1. cesium bismuthide (Cs<sub>3</sub>Bi) in Fm-3m, cubic: r²SCAN+SOC band gap E<sub>g</sub> including spin-orbit coupling (r2SCAN) 0.59 eV [measured: band gap = 0.55 eV (β)]
2. Ge<sub>2</sub>Ni<sub>8</sub>P in Immm, orthorhombic: DFT-r2SCAN plasma frequency 3.84 eV, v<sub>F</sub>,rms 3.44 ×10⁵ m/s, resistivity–mean free path product (ρλ) 12.4 ×10⁻¹⁶ Ω m², lowest plasma frequency ω<sub>p</sub> 3.24 eV, maximum plasma energy ħω_p 4.80 eV, resistivity–mean free path product along the best axis 7.77 ×10⁻¹⁶ Ω m²
3. iridium diselenide (IrSe<sub>2</sub>) in P-3m1, trigonal: r²SCAN+rVV10 D<sub>calc</sub> 9.78 g/cm^3, E<sub>coh</sub> per atom 4.66 eV per atom, DOS at the Fermi level 0.593 per eV per atom
4. ordered In<sub>0.25</sub>Al<sub>0.75</sub>N in P3m1, trigonal, +2.4% biaxial strain in the (0001) plane: DFT (LDA) strain energy per atom 14.86 meV/atom, half-trace of the in-plane stress tensor (compression negative) 8.467 GPa
5. CNiY<sub>2</sub>Zn in P4/mmm, tetragonal: DFT-r2SCAN ΔH<sub>f</sub> -0.38 eV per atom
6. Au<sub>4</sub>Sc<sub>2</sub>Zn<sub>5</sub> in Fmmm, orthorhombic: DFT-r2SCAN volume 17.8 Å³ per atom
7. V2WO6 in P42/mnm, (100) surface, ending in 3 O over V2W, from the bulk band edges: DFT-HSE06 valence band maximum below the vacuum level 7.31 eV
8. Ag4AuSn in Amm2: DFT-r2SCAN second-order elastic constant C<sub>11</sub> 158 GPa, second-order elastic constant C<sub>12</sub> 74.9 GPa, second-order elastic constant C<sub>13</sub> 73.2 GPa, second-order elastic constant C<sub>22</sub> 114 GPa, second-order elastic constant C<sub>23</sub> 89.0 GPa, second-order elastic constant C<sub>33</sub> 115 GPa
9. MnPd<sub>14</sub>Sc in P4/mmm, tetragonal: DFT-r2SCAN Fermi-level DOS projected onto Sc 3d orbitals (per eV per Sc atom) 0.16, Fermi-level DOS projected onto Mn 3d orbitals (per eV per Mn atom) 0.13, Fermi-level DOS projected onto Pd 4d orbitals (per eV per Pd atom) 1.03
10. CuF<sub>5</sub>Mg in C2/c, monoclinic: DFT-r2SCAN valence-band hole effective mass at an angle of 9° to a 7.4 m0, effective hole mass parallel to b 8.2 m0
11. Zr3PtAl2N in Fd-3m, (110) surface: DFT-PBEsol specific surface energy 2.28 J/m2
12. ordered CuIn<sub>0.5</sub>Ga<sub>0.5</sub>SeS in Fmm2, orthorhombic, -1.5% uniaxial strain along [010]: SevenNet-0 (machine-learned potential) (remark: without LO-TO splitting) highest-frequency Γ mode without LO–TO splitting 282 cm⁻¹
13. B<sub>4</sub>Ni (11-20) surface in R-3m, rhombohedral, 7.2 Å film: HSE12s (remark: doubtful: it includes the strain energy of another functional's geometry) specific surface energy 2.60 J/m2
14. Ba<sub>2</sub>S<sub>2</sub>Se<sub>2</sub>Zr in I4/mmm, tetragonal: DFT-HSE06 high-frequency dielectric constant 6.59, index of refraction 2.57, birefringence 0.063, below-gap reflectance 0.193, electronic polarizability volume 31.5 Å³ per formula unit
15. AuLaPdY in Amm2, orthorhombic: DFT-r2SCAN imaginary part of the interband dielectric function at 0.5 eV 69, imaginary part of the interband dielectric function at 0.75 eV 49, imaginary part of the interband dielectric function at 1 eV 30, imaginary part of the interband dielectric function at 1.25 eV 21, imaginary part of the interband dielectric function at 1.5 eV 13, imaginary part of the interband dielectric function at 2 eV 12
16. cadmium telluride (CdTe), +1% biaxial strain in the (111) plane: DFT-PBEsol strain energy per atom 1.380 meV/atom, half-trace of the in-plane stress tensor (compression negative) 0.706 GPa
17. CaFeF5 in P21/c: r²SCAN+U volume 14.2 Å³ per atom [measured: volume = 14.11 Å³/atom (diffraction)]
18. LuAsSe in Pnma: DFT-r2SCAN average Bader charge of Lu 1.85 e, average Bader charge of As -0.58 e, average Bader charge of Se -1.27 e
19. AgI<sub>6</sub>Na<sub>2</sub>Nd in R3, rhombohedral: r²SCAN+rVV10 (remark: 4f levels left out) E<sub>hull</sub> 46 meV/atom, D<sub>calc</sub> 4.59 g/cm^3, ΔE<sub>f</sub> with SOC -1.243 eV per atom
20. SiTi<sub>8</sub> in Fmmm, orthorhombic: DFT-r2SCAN largest site-resolved magnetic moment 0.68 μB, volume magnetization μ<sub>0M</sub> 0.04 T, abs(P(E<sub>F</sub>)) 10 %, energy gain of the FM state over the most stable alternative spin configuration -19 meV per magnetic atom
21. AsB<sub>2</sub>NbTa<sub>2</sub> in Amm2, orthorhombic, on the lattice of Ta2NbAsP2: PET-OMAD-S (machine-learned potential) lowest Γ-point phonon frequency excluding acoustic modes (imaginary reported as negative) 44.04 cm⁻¹
22. In<sub>2</sub>NiRh<sub>4</sub>Sc in P4/mmm, tetragonal: DFT-r2SCAN volume 15.4 Å³ per atom
23. InPd<sub>3</sub>Sr<sub>2</sub> in P6<sub>3</sub>/mmc, hexagonal: DFT-r2SCAN Pd 4d electron count per atom (filled states) 9.5, band center ε_4d − E<sub>F</sub> of occupied Pd states -2.88 eV, In 5s electron count per atom (filled states) 1.4, band center ε_5s − E<sub>F</sub> of occupied In states -5.73 eV, In 5p electron count per atom (filled states) 2.4, band center ε_5p − E<sub>F</sub> of occupied In states -2.59 eV
24. C14 ScMn2 in P63/mmc: DFT-PBE local spin moment on Mn 1.63 μB